First-principles data

We ran r²SCAN+rVV10 on Cs2Pt3US6 in Fmmm and found that its mean electron mass is 1.80 electron masses. We ran r²SCAN+rVV10 on Sn2SbTe in I41/amd and found that its shear modulus is 27.7 GPa, its Young's modulus is 70.8 GPa, its Poisson ratio is 0.28, its density is 6.79 g/cm³, its hydrostatic bulk modulus is 53.0 GPa and its universal anisotropy index is 2.1. We ran r²SCAN on Fr2RaP2O6 in R-3m and found that its volume is 20 Å³ per atom. When CuPdTe4 in P2/m is calculated with r²SCAN+rVV10, the colour CIELAB (L*) is 80, the colour CIELAB (a*) is 1, the colour CIELAB (b*) is 2 and the colour CIELAB (C*) is 2. When BaZrN2 in P4/nmm is calculated with r²SCAN, the electron Frohlich coupling is 1.37, the electron polaron binding is 67 meV, the electron polaron mass is 0.52 m_e, the hole Frohlich coupling is 1.80, the hole polaron binding is 89 meV and the hole polaron mass is 1.0 m_e. When Cs2LiFeCl6 in Fm-3m is calculated with optPBE-vdW (remark: not the ground state), the largest spin moment on one atom is 3.853 μB. We ran r²SCAN on Mg2Pd5GaSi2 in P4/mbm and found that its colour CIELAB (L*) is 80, its colour CIELAB (a*) is -6, its colour CIELAB (b*) is 9 and its colour CIELAB (C*) is 10. When non-crystalline Hf0.5Y0.5O1.75 is calculated with r²SCAN with HSE06's shift (remark: a learned potential made the glass), the calculated Tauc gap is 5.49 eV and the refractive index at 633 nm is 2.040. We ran r²SCAN with HSE06 band edges on F substituting for O in HfZrO4 (HZO) in Cmmm (4g site at (0.3, 0, 0)) (remark: further charges may be stable) and found that its unpaired electrons (charge +1) is 0.00 and its unpaired electrons (charge 0) is 1. We ran r²SCAN+rVV10 on non-crystalline Zn0.58Sn0.42O1.42 (remark: a learned potential made the glass) and found that its harmonic heat capacity (100 K) is 0.190 J/(g K), its harmonic heat capacity (150 K) is 0.277 J/(g K), its harmonic heat capacity (200 K) is 0.343 J/(g K), its harmonic heat capacity (250 K) is 0.392 J/(g K), its harmonic heat capacity (300 K) is 0.427 J/(g K) and its harmonic heat capacity (400 K) is 0.470 J/(g K). When AlSiTe in R-3m (at 600 kelvin) is calculated with r²SCAN+rVV10, the frequency below which heat is carried (50%) is 59 cm-1 and the frequency below which heat is carried (90%) is 169 cm-1. We ran r²SCAN on high-temperature clinoenstatite (magnesium metasilicate) in C2/c and found that its shear modulus is 68 GPa and its Young's modulus is 172 GPa. As measured, MgSiO3 (orthorhombic perovskite (Pbnm), Pnma) has a shear modulus of 175 GPa (300 K, Brillouin light scattering). As measured, MgSiO3 (phase not stated) has a Young's modulus of 90 GPa (ceramic). When CoCu in Pm-3m is calculated with GGA-PBEsol, the density is 9.359 g/cm³, the mean distance to the nearest neighbour is 2.417 Å, the lattice constant a is 2.791 Å and the shortest distance from Cu to another atom is 2.417 Å. We ran r²SCAN+rVV10 on cubic KMgF3 (110)/cubic HfO2 (110) and found that its work of separation is 1.30 J/m², its shortest distance across is 1.99 Å and its interface dipole is 0.943 eV. When Sc4RuIr3 in Im-3m is calculated with r²SCAN, the net moment is 0.0 μB per atom. We ran r²SCAN+rVV10 on Cs2Pb2Te2Se in C2/m and found that its electron mass (along a) is 0.41 m_e, its electron mass (normal to the ab plane) is 0.79 m_e and its electron mass (along b) is 1.6 m_e.